DFT results

Within r2SCAN, CuV<sub>2</sub>O<sub>4</sub> in Fd-3m is found to have a maximum atomic magnetic moment μ<sub>max</sub> of 1.30 μB, a magnetisation μ<sub>0M</sub> of 0.48 T, a magnitude of the spin polarization at the Fermi level of 100 % and a ferromagnetic stabilization energy relative to the lowest competing magnetic order of 22 meV per magnetic atom. KCuS in Pnma was studied in HSE06, where its theoretical direct gap E<sub>g</sub>^dir equals 2.97 eV. Within PBE, Na2SrSn4 in C2/c is found to have a theoretical density of 4.67 g/cm3, an energy relative to the most stable decomposition products of -1 meV per atom, a cohesive energy of 2.71 eV/atom and an electronic DOS g(E<sub>F</sub>) of 0.16 per eV per atom. Within the Hubbard-I limit (on PBEsol, with multiplets scaled to measurement), SmBiO in P4/nmm is found to have a Hubbard-I f-ion valence of 3 and a Hubbard-I charge-transfer energy Δ<sub>CT</sub> (filled bands → f shell) of 2.3 eV. In experiments on MnGeO3 (high-pressure phase), the Curie-Weiss temperature is -245 K. manganese metagermanate in Pmma (transition: Néel) was studied in r²SCAN+U fit to orders, where its θ<sub>CW</sub> (fit to energies of magnetic configurations) equals -558 K. Within PET-MAD-S 1.6+D3(BJ) (machine-learned potential), a sheet of In3GaTe4 in Pm (2 layers) is found to have an energy of cleavage of 0.29 J/m2. A sheet of 2H-WTe2 in P63/mmc (3 layers) was studied in rev-vdW-DF2, where its energy of cleavage equals 0.38 J/m2. A two-dimensional (2D) nanosheet of carborundum in P-6m2 (1-layer slab) was studied in LDA, where its energy of cleavage equals 0.29 J/m2. WNiB<sub>2</sub> in Pnma (element: Ni) was studied in r²SCAN, harmonic, where its RMS displacement of Ni along one axis at 298 K (r2SCAN) equals 0.055 angstrom. As measured, Mg2C3 (Pnnm) has a density of 2.204 g/cm³ (X-ray). dimagnesium tricarbide in Fdd2 was studied in r²SCAN+rVV10, where its theoretical density equals 2.31 g/cm3, its energy relative to the most stable decomposition products equals 136 meV per atom and its cohesive energy equals 5.22 eV/atom. AgHgOBr in P21/c was studied in HSE06, where its theoretical direct gap E<sub>g</sub>^dir equals 2.00 eV. Within r²SCAN+rVV10, SrZrN<sub>2</sub> in R-3m is found to have a lowest optical phonon frequency at Γ of 95 1/cm, a highest phonon frequency at Γ with the non-analytical term correction of 603 1/cm and an average frequency ω<sub>avg</sub> of the polar lattice vibrations of 114 1/cm. Within r2SCAN, ScGaO<sub>3</sub> in R3c is found to have a theoretical density of 5.10 g/cm3 and a cohesive energy of 5.99 eV/atom. Within r2SCAN, Y<sub>2</sub>Mn<sub>2</sub>Fe<sub>15</sub> in R-3m is found to have a magnetic moment of 2.35 Bohr magnetons per atom. Within r²SCANh, KNa(NO3)2 in R3 (no spin) is found to have a theoretical bandgap energy of 4.62 eV. Measurements on K4P2O7 (phase not stated) find a density of 2.33 g/cm³. K4P2O7 in P63/mmc was studied in r2SCAN, where its theoretical density equals 2.43 g/cm3, its energy relative to the most stable decomposition products equals 23 meV per atom and its cohesive energy equals 4.74 eV/atom.